First-principles data

TlMg$_{2}$OsO$_{6}$ (P1, No. 1) was studied in DFT-HSE06, where its V/N equals 11.9 Å^3/atom.

Within DFT-r2SCAN, NpPd$_{2}$Si$_{2}$ (I4/mmm, No. 139) (+3.6% biaxial strain parallel to (110)) (remark: not the ground state) is found to have a V/N of 17.9 Å^3/atom.

Within DFT-r2SCAN, Mg2ScAu (F-43m) is found to have a V/N of 19.1 Å^3/atom.

CaY$_{2}$Au$_{6}$ (I4/mmm, No. 139) was studied in DFT-r2SCAN, where its V/N equals 20.9 Å^3/atom.

Mg$_{6}$RhAg (I4/mmm, No. 139) was studied in HISS+SOC, where its V/N equals 19.3 Å^3/atom.

Within r²SCAN+rVV10, LiTlZrCl$_{6}$ (P$\bar{3}$1c, No. 163) is found to have a V/N of 27.9 Å^3/atom.

Within r²SCAN+rVV10, HgCdTe$_{2}$ (Pmn2$_{1}$, No. 31) is found to have a V/N of 34.7 Å^3/atom.

Within DFT-HSE06, spinel tin nitride (Fd$\bar{3}$m, No. 227) is found to have a V/N of 13.0 Å^3/atom.

CuGe$_{2}$Sb$_{2}$ (P$\bar{3}$m1, No. 164) (non-spin-polarized) was studied in r²SCAN+rVV10, where its V/N equals 23.9 Å^3/atom.

Within r²SCAN+rVV10, LiCrBr$_{4}$ (P2/c, No. 13) is found to have a V/N of 24.8 Å^3/atom.

Within r²SCAN+SOC, TaMo$_{2}$ (P4/mmm, No. 123) is found to have a V/N of 16.3 Å^3/atom.

Within PET-OMat-S (machine-learned potential), CaZnP (C2/m, No. 12) is found to have a V/N of 21.5 Å^3/atom.

Within DFT-r2SCAN, La$_{2}$Mg$_{16}$Ga (R3m, No. 160) is found to have a V/N of 24.2 Å^3/atom.

Within DFT-HSE06, AgAu$_{7}$CuSn$_{2}$ (Cm, No. 8) is found to have a V/N of 18.8 Å^3/atom.

Within DFT-r2SCAN, IrPtNi2Si2 (P4mm) is found to have a V/N of 12.4 Å^3/atom.

Cs3ZnI5 (Pnma) was studied in r²SCAN+rVV10, where its V/N equals 46.1 Å^3/atom.

AuSn (P4/mmm, No. 123) was studied in PET-MAD-S 1.6 (machine-learned potential) (remark: doubtful), where its V/N equals 21.6 Å^3/atom. Measurements on AuSn (P63/mmc) find a volume of 22.35 Å³/atom (diffraction).

Within CHGNet 0.3.0+D3(BJ) (machine-learned potential), GeCl$_{3}$ (R$\bar{3}$, No. 148) is found to have a V/N of 28.8 Å^3/atom.

Within r²SCAN+U+rVV10, Na$_{2}$MoBr$_{6}$ (R$\bar{3}$, No. 148) is found to have a V/N of 28.7 Å^3/atom.

Sr3V2O8 (R-3m) was studied in r²SCANh, where its V/N equals 14.0 Å^3/atom. Experiment gives it a volume of 14.10 Å³/atom (diffraction).

Within DFT (LDA), UMn$_{2}$ (Cmcm, No. 63) is found to have a V/N of 13.3 Å^3/atom. In the lab, UMn2 (Fd-3m) shows a volume of 15.28 Å³/atom (diffraction).

Within DFT-PBEsol, WC-type ruthenium monoboride is found to have a V/N of 9.9 Å^3/atom.

Within DFT-HSE06, In$_{3}$Ag$_{2}$Co$_{2}$Sb$_{3}$ (P3m1, No. 156) is found to have a V/N of 21.2 Å^3/atom.

Ca$_{3}$In$_{2}$As$_{4}$ (C2/m, No. 12) was studied in PET-OMat-S (machine-learned potential), where its V/N equals 26.2 Å^3/atom.